When CaMnO$_{3}$ (calcium manganite) in Cmcm is calculated with r²SCAN+U, the μ_0M_s is 0.68 T.
We ran r²SCAN+U on Mn$_{2}$O$_{3}$F in Imma and found that its μ_0M_s is 1.36 T.
We ran DFT (r2SCAN) on Ba8Ga2Ge in C2/m and found that its μ_0M_s is 0.047 T and its spin polarization at E$_{F}$ is 72 %.
When CoNi$_{5}$ in P4/mmm is calculated with DFT (r2SCAN), the μ_0M_s is 1.01 T and the spin polarization at E$_{F}$ is -73 %.
When Cs4ThNp3Se8 in R-3m is calculated with r²SCAN+rVV10, the μ_0M_s is 0.28 T and the spin polarization at E$_{F}$ is 68 %.
When ScVGe in P4/nmm is calculated with DFT (r2SCAN), the μ_0M_s is 0.14 T and the spin polarization at E$_{F}$ is 36 %.
When NaAmMo$_{2}$O$_{8}$ in I$\bar{4}$ is calculated with DFT (r2SCAN), the μ_0M_s is 0.44 T.
When TaRuPt2 in I4/mmm is calculated with DFT (r2SCAN), the μ_0M_s is 0.22 T and the spin polarization at E$_{F}$ is 1 %.
When Mg$_{2}$NbNi$_{9}$ in P4/mmm is calculated with DFT (r2SCAN), the μ_0M_s is 0.18 T and the spin polarization at E$_{F}$ is -62 %.
We ran r²SCAN+U on CaFeV(P$_{2}$O$_{7}$)$_{2}$ in P1 and found that its μ_0M_s is 0.21 T.
We ran DFT (r2SCAN) on CuAlF$_{6}$ in R$\bar{3}$ and found that its μ_0M_s is 0.27 T.
We ran DFT (r2SCAN) on HfCoBC in P4/nmm and found that its μ_0M_s is 0.029 T and its spin polarization at E$_{F}$ is -25 %.
We ran DFT (r2SCAN) on Y$_{3}$Co$_{4}$Ni$_{2}$ in P$\bar{6}$m2 and found that its μ_0M_s is 0.12 T and its spin polarization at E$_{F}$ is 52 %.
We ran DFT (r2SCAN) on La2Pt in C2/m and found that its μ_0M_s is 0.061 T and its spin polarization at E$_{F}$ is 0.0 %.
We ran DFT (r2SCAN) on Zr$_{3}$Zn$_{3}$Ga$_{2}$ in Cmcm and found that its μ_0M_s is 0.047 T and its spin polarization at E$_{F}$ is -7 %.
When PuBrCl$_{3}$ in Cmcm is calculated with r²SCAN+rVV10, the μ_0M_s is 0.31 T.
We ran r²SCAN+U on PuVF$_{6}$ in C2/m and found that its μ_0M_s is 0.58 T.
We ran DFT (r2SCAN) on YPa$_{4}$S$_{5}$ in I4/m and found that its μ_0M_s is 0.044 T and its spin polarization at E$_{F}$ is 25 %.
We ran DFT (r2SCAN) on Fe$_{6}$PdPt in Cmmm and found that its μ_0M_s is 2.07 T and its spin polarization at E$_{F}$ is -58 %.
When NaIn2TiI6 in P1 is calculated with r²SCAN+U+rVV10, the μ_0M_s is 0.031 T.
We ran r²SCAN+rVV10 on K2Np2PuS6 in C2/m and found that its μ_0M_s is 0.44 T and its spin polarization at E$_{F}$ is 100 %.
When La$_{4}$AgIn in P2$_{1}$/m is calculated with DFT (r2SCAN), the μ_0M_s is 0.011 T and the spin polarization at E$_{F}$ is 3 %.
When Co$_{4}$Ni$_{2}$Rh$_{3}$ in C2/m is calculated with DFT (r2SCAN), the μ_0M_s is 1.28 T and the spin polarization at E$_{F}$ is -55 %.
We ran DFT (r2SCAN) on SrNi5 in P6/mmm and found that its μ_0M_s is 0.36 T and its spin polarization at E$_{F}$ is -71 %.
We ran DFT (r2SCAN) on La$_{2}$AlCrS$_{6}$ in P2$_{1}$/c and found that its μ_0M_s is 0.17 T.
We ran DFT (r2SCAN) on MnRhP in Pnma and found that its μ_0M_s is 0.97 T and its spin polarization at E$_{F}$ is -20 %. When MnRhP (P-62m) is measured, the saturation moment per atom is 1 μB (4.2 K, magnetization).
We ran r²SCAN+rVV10 on NaTl$_{2}$NpCl$_{8}$ in P2/m and found that its μ_0M_s is 0.064 T and its spin polarization at E$_{F}$ is 65 %.
When CaEu2TeO6 in R-3 is calculated with DFT (r2SCAN), the μ_0M_s is 1.17 T.
We ran r²SCAN+rVV10 on NbSeS in P$\bar{6}$m2 and found that its μ_0M_s is 0.15 T and its spin polarization at E$_{F}$ is -57 %.
When RbNa$_{2}$NpCl$_{6}$ in R3 is calculated with r²SCAN+U, the μ_0M_s is 0.16 T.
We ran r²SCAN+rVV10 on Rb3CePu2Se6 in C2/m and found that its μ_0M_s is 0.33 T.
When U$_{3}$Ir$_{3}$Sb$_{4}$ in I$\bar{4}$3d is calculated with DFT (r2SCAN), the μ_0M_s is 0.12 T and the spin polarization at E$_{F}$ is 11 %.